| crystal | space group | system | functional | result | lab value |
|---|---|---|---|---|---|
| Ba4LaSbTe4 | I4/mmm, No. 139 | - | r2SCAN+rVV10 | calculated Kane energy of the transition across the least direct gap 1.22 eV | - |
| YReMn | Imma, No. 74 | - | r2SCAN | net magnetic moment 0.00 μB/atom | - |
| InTaF6 | R-3, No. 148 | - | r2SCAN+rVV10 | volume 15.5 Å³/atom | - |
| Co(OH)F | Pnma | - | r2SCAN+U+rVV10 | density 4.26 g/cm³; energy above competing phases -10 meV/atom | - |
| YAu2 | P6/mmm | - | PBE | net magnetic moment 0.00 μB/atom | - |
| B2 YZn | Pm-3m, No. 221 | - | optB88-vdW | calculated band gap 0.00 eV | band gap 0 eV (a metal, no gap) |
| ZnFe5O8 | Pmma, No. 51 | - | r2SCAN+U | largest atomic moment 4.01 μB; magnetisation 1.23 T; lead of parallel spins over the best other order -63 meV per magnetic atom | Zn0.5Fe2.5O4 (alloy, spinel, Fd-3m): saturation moment per atom 0.829 μB |
| Cs2SrBi3 | P63/mmc, No. 194 | - | PBE | volume 41.8 Å³/atom | - |
| Mg3Al2O6 | C2/m | - | r2SCAN+U | volume 9.2 Å³/atom | - |
| YScIn2N4 | P4mm | - | PET-OMat-S+D3(BJ) (machine-learned potential) | lowest optical phonon at the zone centre (negative if imaginary) 102.4 cm⁻¹ | - |
| VO2F | Pnma, No. 62 | - | derived from perturbation theory for the dielectric response (r2SCAN) | largest principal refractive index 2.27; largest principal Born charge of V 6.34 e | - |
| MnFeNi2Sb2 | P-4m2, No. 115 | - | r2SCAN+rVV10 | calculated band gap 0.00 eV | - |
| TlBiS2 | R3m | - | r2SCAN with spin-orbit coupling | band gap with spin-orbit coupling in r2SCAN 0.31 eV | TlBiS2 (R-3m): band gap 0.4 eV |
| TiSi3C4 | P3m1, No. 156 | (11-20) face, thickness t = 7.8 Å | LDA | calculated band gap 0.75 eV | - |
| rock-salt NaBr | Fm-3m | - | PBEsol | hole mass (harmonic mean over directions) 0.951 m_e; shear modulus (Hill average) 12.62 GPa; Young's modulus (Hill average) 31.90 GPa; elastic constant C11 48.30 GPa; elastic constant C12 9.65 GPa; elastic constant C44 9.42 GPa | shear modulus 11.6 GPa, Young's modulus 29 GPa, C11 39.7 GPa (300 K), C12 9.7 GPa (rock-salt, single crystal, 293 K), C44 9.7 GPa (rock-salt, single crystal, 293 K) |
| Re4Os3B3 | P63mc, No. 186 | - | r2SCAN | density 18.93 g/cm³; energy above competing phases 165 meV/atom; cohesive energy 7.40 eV/atom; states at Fermi level 0.48 per eV per atom | - |
| Ti(HPO3)2 | P-3 | - | r2SCAN+rVV10 | hole self-trapping energy 0.71 eV; depth of the self-trapped hole's level 1.98 eV | - |
| MgNH | P4/nmm | - | r2SCAN | change of the gap with temperature near 300 K at a fixed lattice, with r2SCAN's phonons -0.695 meV/K | - |
| CuVO2 | P63/mmc, No. 194 | - | r2SCAN | formation energy -1.86 eV/atom | - |
| rock-salt BaO | Fm-3m, No. 225 | - | PBE | volume 21.9 Å³/atom | - |
| CHF | Amm2 | - | the Bethe-Salpeter equation (on r2SCAN's bands) | binding energy of the lowest singlet exciton by the Bethe-Salpeter equation 1.634 eV; height of the first bright exciton above the lowest singlet 0.000 meV; total oscillator strength of the first bright exciton 1.73 per nm³; height of the lowest singlet exciton above the lowest triplet 269.2 meV | - |
| K2Si5S11 | P1, No. 1 | gap: HSE06, wavelength: 589, thickness: 500 | r2SCAN+rVV10 with independent particles and HSE06's gap | spread of the onset of absorption between polarisations 0.13 eV; absorption coefficient at 589 nm 0.00 per μm; electronic permittivity by independent particles 4.86; Abbe number 19.6 | - |
| Pt2AgCd7 | R-3m, No. 166 | - | r2SCAN | density 8.87 g/cm³; energy above competing phases 71 meV/atom; cohesive energy 2.36 eV/atom; states at Fermi level 0.50 per eV per atom | - |
| LaCdSbO | P4/nmm, No. 129 | - | DD-r2SCANH with spin-orbit coupling | calculated band gap 1.23 eV | - |
| SrRh2Ge2 | I4/mmm | - | r2SCAN | density 7.64 g/cm³; cohesive energy 4.94 eV/atom; states at Fermi level 0.27 per eV per atom | - |
| Mn6Co6BP5 | P-62m, No. 189 | - | r2SCAN | density 7.13 g/cm³; energy above competing phases 52 meV/atom; cohesive energy 4.48 eV/atom; states at Fermi level 0.48 per eV per atom | - |
| SrRhH3 | Pm-3m, No. 221 | - | r2SCAN with the coupling to phonons | Sommerfeld coefficient γ in r2SCAN 2.56 mJ/(mol K²) | - |
| Na4CuGa5O10 | C2/m, No. 12 | without spin polarization | r2SCAN | volume 10.1 Å³/atom | - |
| RbAuTe2 | P4/mbm, No. 127 | - | r2SCAN+rVV10 | shear modulus 11 GPa; Young's modulus 29 GPa | - |
| SrBeAsP | P21/m | temperature: 300 | Boltzmann equation in PET-OMAD (on a structure that the potential relaxed and DFT didn't) | mean lattice thermal conductivity at 300 K by the Boltzmann equation in a learned potential 4.80 W/(m K); lattice thermal conductivity in its best direction at 300 K by the Boltzmann equation in a learned potential 6.70 W/(m K); lattice thermal conductivity in its worst direction at 300 K by the Boltzmann equation in a learned potential 2.10 W/(m K); ratio of the best direction's lattice thermal conductivity to the worst's at 300 K by the Boltzmann equation in a learned potential 3.22; mean lattice thermal conductivity with one isotope of each element at 300 K by the Boltzmann equation in a learned potential 4.80 W/(m K); mean width of the phonons, as a share of their frequency, at 300 K by the Boltzmann equation in a learned potential 1.5 % | - |
| Sc3Tc | Fm-3m | - | r2SCAN | volume 19.6 Å³/atom | - |
| ordered Hf0.5Zr0.5N | P4/mmm, No. 123 | - | PET-OMat-S (machine-learned potential) | bulk modulus 247 GPa | - |